Q: What does r²SCAN give for KRuO3 in P63/mmc?
A: The largest atomic moment is 1.26 μB and the magnetisation is 0.00 T.

Q: What does GGA-PBE give for rock-salt KBr in Fm-3m (at 3 GPa) (remark: without LO-TO splitting)?
A: The top optical phonon is 142 cm-1.
Experiment gives KBr (Fm-3m) a highest zone-centre phonon of 115 cm⁻¹ (film, far-infrared transmission).

Q: What does r²SCAN give for InAu2K2 in Immm?
A: The density is 6.55 g/cm³, the cohesive energy is 2.50 eV/atom and the states at Fermi level is 0.47 per eV per atom.

Task: estimate the GGA-PBEsol result for Rh2HfMg in Fm-3m.
Answer: volume 16 Å³/atom

Q: What does PET-MAD-S 1.6 (machine-learned potential) give for AlScAs2 in P3m1?
A: The volume is 26 Å³/atom.

Q: What does PET-OMAD-S (machine-learned potential) give for α-zirconium in P6_3/mmc (pressurized to 6 GPa)?
A: The lowest optical phonon at the zone centre (negative if imaginary) is 54.89 cm⁻¹.

Q: What does r²SCAN give for Al3TiZrSc in R-3m?
A: The net moment is 0.2 μB/atom.

Task: estimate the DD-r2SCANH with spin-orbit coupling result for CaMgHf2N4 in R-3m.
Answer: excess of the least direct gap over the band gap by DD-r2SCANH 0.96 eV